Computed values

crystal; symmetry; case; method; remark; result; lab value
CsCuHfSe₂S; #63; -; r²SCAN; -; computed minimum vertical gap between the valence and conduction bands 0.79 eV; -
molybdenum (Mo); -; -; r²SCAN; -; "electron-phonon coupling parameter 0.421; mean free path of electrons at 300 K 13.24 nm"; electron–phonon coupling constant = 0.41 (by McMillan's formula, inverted McMillan formula from Tc and the Debye temperature)
beta-germanium nitride; #176; starting from the P63 structure; PET-OMat-S (machine-learned potential); -; total energy with respect to the P63/m structure 0.00 meV per atom; -
Li₄IrPdPt₂; #187; -; r2SCAN+rVV10; -; cell volume per atom 13.3 A^3/atom; -
Ti4Ni7In4; P-43m; -; r²SCAN; -; "volumetric mass density 8.02 g cm⁻³; decomposition energy ΔE_d (compound minus competing phases) 46 meV per atom; cohesive energy E_c 4.40 eV/atom; N(E_F) 0.70 per eV per atom"; -
Cd₃ZnSe₃Te; #156; Cl substituting for Te (ClTe), sublattice concentration 1/4; GGA-PBEsol; -; "computed max. energy gap near E_F 0.570 eV; computed E_LUMO − E_HOMO 0.000 eV"; -
rhombohedral vanadium sesquioxide; -; +2.4% [0001] uniaxial strain; GGA-PBEsol; -; cell volume per atom 9.4 A^3/atom; unstrained V2O3 (R-3c): volume = 9.86 Å³/atom (diffraction)
Si: the Si(001) surface with 2 As, 1 P and 1 H added, structure f4c038; -; -; r²SCAN; -; total energy change from the initial state -0.79 eV; -
magnesium metaborate (MgB₂O₄); #40; -; r²SCAN; -; "volumetric mass density 3.25 g cm⁻³; cohesive energy E_c 6.34 eV/atom"; -
TlScTe₂; #166; -; r2SCAN+rVV10; -; formation energy from the elements -1.08 eV/atom; -
Ba₂SrI₆; #189; -; r2SCAN, of the electrons alone; -; "refractive index anisotropy (Δn) 0.045; refractive index 2.051"; -
YCo₅; #65; double counting: fixed, kelvin: 600; PBEsol+DMFT at 600 K with a fixed double counting; -; percentage of magnetic-ion-derived states at the poorer edge of the DMFT gap E_g, reported as 0 if E_g is zero or set by a wide band 0.0 %; -
BaCrS₃; #194; -; a learned potential, on a structure that the potential relaxed and DFT didn't; -; "equilibrium volume V_0 from ML force field relaxation only (no DFT relaxation) 21.21 A^3/atom; MLFF formation energy E_form of the MLFF-optimised structure without DFT re-optimisation -1.381 eV/atom; ML-potential decomposition energy (negative if stable, structure relaxed by the potential and not by DFT) 89 meV per atom"; -
LiEu₃N₂; #166; -; r2SCAN+U; -; "ΔE(2+ → 3+) 0.01 eV per ion; volume contraction on going from the divalent to the trivalent state 12.5 %"; -
rutile FeF2; P42/mnm; -; GGA-PBE; -; cell volume per atom 12.5 A^3/atom; volume = 12.16 Å³/atom (diffraction)
SnSe, doped with 10^19 cm⁻³ Na, grown at 400 °C with anion share 1; -; -; VASP (PBEsol with hybrid band edges); in holes, at the solubility limit; log₁₀ of the upper limit on doping in cm⁻³ 19.78; -